Simulation summary

Calculations on CaSeO3 (calcium selenite) [P2_1/c] with HSE06 yield a calculated band gap of 5.82 eV. With HSE06, we obtain for InTlSeI6 [I-4] a calculated band gap of 1.69 eV. With r2SCAN, we obtain for Mn2VB4 [Immm] a calculated band gap of 0.00 eV. With r2SCAN, we obtain for Ga4Rh5Ge [P4/mmm] a calculated band gap of 0.00 eV. As measured, GeO2 (rutile, P42/mnm) has a band gap of 4.68 eV (10 K, optical absorption). Calculations on GeO2 [C2/m] with HSE06 yield a calculated band gap of 3.79 eV. With vdW-DF-C09, we obtain for BSe (boron monoselenide) [Fmm2] a calculated band gap of 1.92 eV. With DSH, we obtain for Zr3SrBa2O9 [P3m1] a calculated band gap of 6.01 eV. Calculations on TiUNa2Se4 [P2/m] with HSE06 yield a calculated band gap of 1.12 eV.